AgBF4 (space group Cmcm) / HSE06 / calculated smallest direct band-gap energy E_g,dir 5.43 eV / calculated fundamental gap including spin–orbit effects 5.18 eV / calculated minimum direct band gap with spin-orbit coupling 5.28 eV
SrThN2 (space group R-3m) / HSE06 / calculated smallest direct band-gap energy E_g,dir 1.90 eV
Na3GeSe3 (space group P21/c) / HSE06 / calculated smallest direct band-gap energy E_g,dir 2.94 eV / calculated fundamental gap including spin–orbit effects 2.88 eV
CsTa(PO4)2 (space group P-3) / HSE06 / calculated smallest direct band-gap energy E_g,dir 5.44 eV
rock-salt YN (space group Fm-3m) / HSE06 / calculated smallest direct band-gap energy E_g,dir 1.56 eV [measured: smallest direct gap = 1.45 eV (powder, optical absorption edge)]
Fe2AlO4 (space group I-4m2) / HSE06 / calculated smallest direct band-gap energy E_g,dir 0.54 eV
Hg2SO4 (space group P2/c) / HSE06+D3 / calculated smallest direct band-gap energy E_g,dir 4.21 eV
LiAl(PO4)F (space group P-1) / HSE06 / calculated smallest direct band-gap energy E_g,dir 8.19 eV / calculated fundamental gap including spin–orbit effects 8.14 eV
Ba2NiNpS5 (space group Cmc21) / r2SCAN+rVV10 / calculated smallest direct band-gap energy E_g,dir 0.61 eV / calculated fundamental gap including spin–orbit effects 0.62 eV